Simulation summary

## hexagonal Sc3Zr3IrSb2 in P-62m
DFT-PBEsol results
volume: 21.5 Å^3/atom

## tetragonal B2PAs in P-4m2
PET-OMat-S (machine-learned potential) results
volume: 12.8 Å^3/atom

## cubic Cs2AuPbF6 in Fm-3m
DFT-PBEsol results
volume: 19.8 Å^3/atom

## monoclinic Sc5SbTe5 in C2/m
r2SCAN+rVV10 results
volume: 27.0 Å^3/atom

## monoclinic Nb2HgZn2Al2Si2 in P2_1/m
DFT-r2SCAN results
volume: 16.4 Å^3/atom

## orthorhombic ScSI in Pmmn
AM05 results
remark: it relaxed far from the starting structure
volume: 44.8 Å^3/atom

## orthorhombic Mn3Ni2RhAs3 in Amm2
DFT-r2SCAN results
volume: 14.1 Å^3/atom

## CaNi2Sb2O4Se2 in I4/mmm, +2.4% uniaxial strain along [110]
rev-vdW-DF2 results
volume: 16.6 Å^3/atom

## tetragonal PtCuAl4 in P4/mmm
DFT-r2SCAN results
volume: 16.5 Å^3/atom

## orthorhombic Fe2Au5Si in Pbam
r2SCAN+rVV10 results
remark: not the ground state
volume: 15.9 Å^3/atom

## C15 NaPt2 in Fd-3m
DFT-r2SCAN results
volume: 17.6 Å^3/atom
observed: volume = 17.45 Å³/atom (diffraction)

## rhombohedral SrBi2Ga2O7 in R32
DFT-r2SCAN results
volume: 17.3 Å^3/atom

## trigonal CdHgSTe in P3m1, (11-20)-plane biaxial strain: +1.5%
PET-MAD-S 1.6 (machine-learned potential) results
volume: 30.7 Å^3/atom

## Sr4Cd2As2Se3 in P-3m1
r2SCAN+rVV10 results
volume: 28.2 Å^3/atom

## rhombohedral MgI2 in R-3m
r2SCAN+D3(BJ) results
volume: 34.4 Å^3/atom
observed: MgI2 (P-3m1): volume = 34.18 Å³/atom (150 K, diffraction)

## rock-salt ScS in Fm-3m
r2SCAN+SOC results
volume: 17.7 Å^3/atom
observed: volume = 17.23 Å³/atom (diffraction)

## tetragonal HfRuIn5 in P4/mmm
PET-OMat-S (machine-learned potential) results
volume: 22.1 Å^3/atom

## tetragonal NaGaGeS4 in I-4
r2SCAN+rVV10 results
volume: 23.6 Å^3/atom

## Bi12TiO20 in I23
r2SCAN+D4 results
volume: 15.9 Å^3/atom
observed: volume = 16.09 Å³/atom (293 K, diffraction)

## monoclinic Ge4SnSi2C in Pm
DFT-HSE06 results
volume: 20.2 Å^3/atom

## Cu3Mo13 in Amm2
DFT-r2SCAN results
volume: 15.0 Å^3/atom

## NdPdBi in F-43m
r2SCAN+rVV10 results
volume: 26.0 Å^3/atom

## tetragonal NbCo2Cu in P4/mmm
DFT-r2SCAN results
volume: 12.2 Å^3/atom

## orthorhombic SrLu2O4 in Cmcm
DFT-r2SCAN results
volume: 14.1 Å^3/atom